Computed values

| Formula | Symmetry | Case | Theory | Remark | Result | measured |
|---|---|---|---|---|---|---|
| Pd5Bi2Sb2 | No. 12 | - | r2SCAN meta-GGA | - | worst-axis ρ0λ 16.8 ×10⁻¹⁶ Ω m² | - |
| KIn2UCl8 | No. 10 | - | r2SCAN+rVV10 shifted to the HSE06 gap | - | calculated E_onset − Eg 0.01 eV; absorption threshold for vertical transitions at α = 10 μm⁻¹ 1.31 eV; absorption coefficient at 589 nm from direct transitions 7.9 per μm; ideal PCE at 0.5 μm absorber thickness (direct transitions only) 31.7 % | - |
| TlAlSe2 | I4/mcm | - | r2SCAN+rVV10 | - | electric field gradient Vzz at Se 9.17 ×10²¹ V/m²; ηQ(Se) 0.86 | - |
| Ca2TaVO6 | P21/c | - | r2SCAN+U | - | valence-band separation Ev1 − Ev2 within the VBM spin channel 0.00 eV | - |
| ordered Sb2Se1.5S1.5 | No. 11 | - | GW (G₀W₀@r2SCAN) | - | calculated Eg^dir 1.70 eV; quasiparticle residue at the top of the valence band 0.76; QP renormalization factor Z_CBM 0.78; calculated band gap with SOC 1.54 eV; calculated minimum direct band gap with spin-orbit coupling 1.66 eV | Sb2Se1.5S1.5 (alloy, Pnma): band gap 1.33 eV (nanostructure, optical absorption) |
| Co2NiPt9 | P4/mmm | - | r2SCAN meta-GGA | - | magnitude of CQ(Ni) 22.8 MHz; highest ν_NQR(Ni) 11.4 MHz | - |
| V6PtAs | No. 200 | - | r2SCAN meta-GGA | - | electric field gradient Vzz at V 3.85 ×10²¹ V/m²; ηQ(V) 0.23; magnitude of CQ(V) 4.84 MHz; highest ν_NQR(V) 1.03 MHz; electric field gradient Vzz at As 0.50 ×10²¹ V/m²; ηQ(As) 0.48 | - |
| La2Pd3AuZn4 | No. 115 | - | r2SCAN meta-GGA | - | intraband plasma frequency 4.59 eV; root-mean-square Fermi velocity 5.42 ×10⁵ m/s; figure of merit ρ0λ 13.5 ×10⁻¹⁶ Ω m²; minimum plasma energy ħω_p 3.78 eV; plasma frequency along the direction where it is highest 4.95 eV; product of bulk resistivity and mean free path (ρ0λ) along the optimal axis 11.4 ×10⁻¹⁶ Ω m² | - |
| BaLaMg2 | No. 123 | - | r2SCAN meta-GGA | - | bulk modulus B0 23 GPa | - |
| RbCuTiS3 | No. 11 | - | r2SCAN meta-GGA | - | formation energy from the elements -1.30 eV atom⁻¹ | - |
| Pb6B10O21 | No. 2 | beryllium at the boron position (Be_{B}), atomic position 2i: 0.44, 0.57, 0.8 | r2SCAN with HSE06 band edges | further charges may be stable | no. of unpaired e⁻ (charge 0) 1; no. of unpaired e⁻ (charge -1) 0.00 | - |
| LiUNbO6 | No. 14 | - | r2SCAN meta-GGA | - | Fröhlich coupling constant for electrons 3.32; large-polaron binding energy Ep (electrons) 258.2 meV; Fröhlich hole–LO-phonon coupling constant α 5.67; ε∞ (polaron model input) 4.43; zero-frequency permittivity ε(0) used in polaron modelling 20.5; mode-averaged longitudinal polar-optical phonon energy 75 meV | - |
| MoSi2-type Hf2Cu | - | - | r2SCAN meta-GGA | - | second-highest principal plasma energy divided by the highest 1; planar-surface αs 43 %; T_vis (daylight, 10 nm thick film) 22 %; plasmonic quality factor −ε1/ε2 at 350 nm 0.46; R at 350 nm 54 %; reflectance difference between polarizations at 350 nm 6 points | - |
| YP5 | P21/m | (10-2) surface, ending in half a plane of P over YP2, from the bulk band edges | HSE06 hybrid DFT | - | surface ionization energy 6.02 eV | - |
| NaTi2SbO6 | No. 99 | - | r2SCAN meta-GGA | - | calculated minimum direct band gap with spin-orbit coupling 3.19 eV | - |
| ScNiIr2B | No. 123 | - | r2SCAN meta-GGA | - | ε″ (interband, 0.5 eV) 32; ε″ (interband, 0.75 eV) 38; ε″ (interband, 1 eV) 26; ε″ (interband, 1.25 eV) 25; ε″ (interband, 1.5 eV) 24; ε″ (interband, 2 eV) 25 | - |
| MgSb2F12 | P-1 | electrons | HSE06 + SOC | - | highest power factor normalised by the relaxation time at 300 K 3.6 ×10¹⁰ W/(m K² s); highest power factor normalised by the relaxation time at 600 K 9.8 ×10¹⁰ W/(m K² s); highest power factor normalised by the relaxation time at 900 K 17 ×10¹⁰ W/(m K² s) | - |
| CeIr2Ge2 | No. 129 | (112) slab, IrGe termination above Ce2Ir2Ge2 | r2SCAN meta-GGA | - | outward relaxation of surface Ge atoms relative to the slab center -0.08 Å; outward relaxation of surface Ir atoms relative to the slab center -0.59 Å | - |
| Co8In | I4/mmm | - | r2SCAN meta-GGA | - | ε″ (interband, 0.5 eV) 90; ε″ (interband, 0.75 eV) 47; ε″ (interband, 1 eV) 39; ε″ (interband, 1.25 eV) 32; ε″ (interband, 1.5 eV) 28; ε″ (interband, 2 eV) 23 | - |
| CsKAgSb | No. 11 | biaxially strained by -2.4% in the (001) plane | HSE06 hybrid DFT | - | calculated direct band gap 1.652 eV; strain energy 2.348 meV atom⁻¹; average in-plane stress (tensile positive) -0.402 GPa | - |
| orthorhombic YGe (001)/cubic AgCl (100) | - | - | r2SCAN+rVV10 | - | closest atomic contact across the interface 2.60 Å; dipole potential step across the interface -0.73 eV | - |
| BeZnS2 | No. 26 | - | DFT (PBEsol) | - | harmonic mean of the directional hole effective masses 0.574 m_e; G_VRH 46.32 GPa; E_VRH 118.0 GPa; Poisson's ratio (Voigt–Reuss–Hill average) 0.274; polycrystalline longitudinal sound velocity 6.544 km/s | - |
| Sc2NpPuO8 | No. 65 | - | r2SCAN+U | - | cell volume per atom 13.3 Å³ per atom | - |
| Ba2BiSbTe5 | No. 36 | - | r2SCAN+rVV10 | - | average volume of barium atoms by Bader partitioning 29.2 Å3; average volume of bismuth atoms by Bader partitioning 27.6 Å3; average volume of antimony atoms by Bader partitioning 29.9 Å3; average volume of tellurium atoms by Bader partitioning 44.1 Å3 | - |